Calculated properties

Ba2Ag4SnBi3 in P-4m2, #115, Mössbauer hyperfine parameters of 119Sn; r2SCAN+rVV10; Sn Mössbauer shift δ (w.r.t. CaSnO3 or SnO2) 2.41 mm/s; tin quadrupole splitting Δ 1.67 mm/s; electric field gradient Vzz at Sn -20.2 ×10²¹ V/m²; η of the EFG at Sn 0.00
GeTeO5 in C2/c, #15; HSEsol; ΔHf -1.25 eV atom⁻¹
Cu3Au-type VIr3(100)/tetragonal Ca2ZnN2(001); r2SCAN+rVV10 (remark: this method failed a lab check: work of separation); separation work 2.24 J/m2
SrPbGeO4 in P212121, #19; r2SCAN; u_rms(Ge) along a at 298 K 0.075 angstrom; rms displacement of Ge along the b axis at 298 K 0.078 angstrom; root-mean-square displacement of germanium along the c axis at 298 K 0.072 angstrom; u_rms(O) along a at 298 K 0.104 angstrom; rms displacement of O along the b axis at 298 K 0.104 angstrom; root-mean-square displacement of oxygen along the c axis at 298 K 0.111 angstrom
Ir2RhCu in P4mm, #99; r2SCAN+SOC; DOS within ~0.2 eV of EF 0.726 states/eV per atom
aluminium monoselenide in P63mc, #186; HSE06; theoretical band gap Eg 1.84 eV
W3MoS8 in P-6m2, #187, (0001) facet, S termination above W, S, S, W, S, S and W, from the bulk band edges; HSE06; E_vac − E_VBM 5.50 eV
Zr2PtPdGe2 in P-6m2, #187; HSE06; theoretical band gap Eg 0.00 eV
CaY2Ag2Al7 in R-3m; r2SCAN; ΔHf -0.47 eV atom⁻¹
Rb2CeAs2O6 in P-3m1, #164; r2SCAN shifted to the HSE06 gap; real part of the refractive index at 589 nm with the electric field perpendicular to c 2.02; refractive index at 589 nm for light polarized along c 1.81
MgPb3Sn2Te6 in P-1, neutral Sn-on-Te antisite (next to 2 Mg, 3 Pb and 1 Sn), 36-atom cell, from the pure elements; r2SCAN; E_f 2.42 eV
ZrAuZn2, thin (110)-oriented layer, ca. 9 Å thick, outermost zinc exchanged for cadmium; HSE06; DOS within ~0.2 eV of EF 0.404 states/eV per atom
Ag3Po in Pmmn, #59; r2SCAN; magnetization M 0.00 Bohr magnetons per atom
K2NaNpCl6 in P21/c; r2SCAN+rVV10; energy above the convex hull 41 meV/atom; atomization energy per atom 3.93 eV atom⁻¹; volumetric mass density 3.21 g cm⁻³; E_form (SOC) -2.326 eV atom⁻¹
Mn2AsP in Pmma, #51; r2SCAN; imaginary part of the interband dielectric function at 3 eV 11; imaginary part of the interband dielectric function at 5 eV 9.2
layered perovskite distrontium iridium tetroxide, T = 300 K; r2SCAN; κph 3.2 W/m-K; lattice thermal conductivity without isotope scattering 3.2 W/m-K; polycrystalline lattice thermal conductivity (100 nm grain size) 2.5 W/m-K; lattice thermal diffusivity 1.3 mm²/s; CV 2.49 MJ/(m³ K); heat-capacity-weighted anharmonic linewidth-to-frequency ratio in percent 3.8 [experiment: thermal conductivity 2 W/(m K) (polycrystal, 295 K, PPMS thermal transport option)]